orthorhombic AlLaO5Sr2 (Fmmm) was studied in an estimate of Ce³⁺'s light (PBEsol ΔSCF and a learned potential's force constants), where its estimated Stokes shift of the Ce³⁺ emission equals 0.37 eV and its predicted full width at half maximum of each of the two Ce³⁺ emission sub-bands at 300 K equals 250 meV. Ca on Zr's site next to Mg on Zr's site in monoclinic ZrO2 (P21/c) was studied in PBE0 (remark: the host may rearrange around Ca_Zr–Mg_Zr(0); the host may rearrange around Ca_Zr–Mg_Zr(-1)), where its acceptor ionization energy (0/−1) equals 1.65 eV. the monoclinic Al3Au2Sr(001) surface (C2/m) (outermost layer Al, subsurface Al and Au) was studied in DFT-r2SCAN, where its vacuum work function equals 4.2 eV. Within DFT (LDA), CdHgS2 (R-3m) is found to have a calculated widest gap in the density of states around E_F of 0.461 eV and a calculated gap between the highest occupied and lowest unoccupied levels of 0.461 eV. Within r2SCAN+U+rVV10, trigonal Br6FeIr (P-31c) (at 600 K) is found to have a lattice thermal conductivity κ_L in the a direction of 1.7 W/(m·K), a lattice contribution to the b-axis thermal conductivity of 1.7 W/(m·K) and a c-axis lattice thermal conductivity of 0.39 W/(m·K). Within DFT-r2SCAN, tetragonal MoRu2Zn (P4/mmm) is found to have a main component V_zz of the EFG tensor at Mo of 3.46 ×10²¹ V/m², a Mo quadrupolar asymmetry parameter η_Q of 0.00, an absolute value of the nuclear quadrupole coupling constant of molybdenum of 1.84 MHz, a highest nuclear quadrupole resonance frequency of molybdenum of 0.553 MHz, a main component V_zz of the EFG tensor at Ru of -3.68 ×10²¹ V/m² and a Ru quadrupolar asymmetry parameter η_Q of 0.00. Within HSE06 with spin–orbit coupling, Si0.125Ge0.875/AlAs on Ge(110) is found to have a valence-band offset (Si0.125Ge0.875 minus AlAs) of 1.182 eV, a calculated band gap E_g of Si0.125Ge0.875 of 0.767 eV and a calculated band gap E_g of AlAs of 1.967 eV. monoclinic As4Ga2Sr3 (C2/c) was studied in r2SCAN+rVV10 and r2SCAN, where its Fröhlich coupling constant α for electrons equals 0.746, its conduction-band polaron binding energy equals 17 meV, its polaron mass for electrons equals 0.39 m_e, its Fröhlich coupling constant α for holes equals 0.695, its polaron binding energy for holes equals 16 meV and its polaron mass for holes equals 0.32 m_e.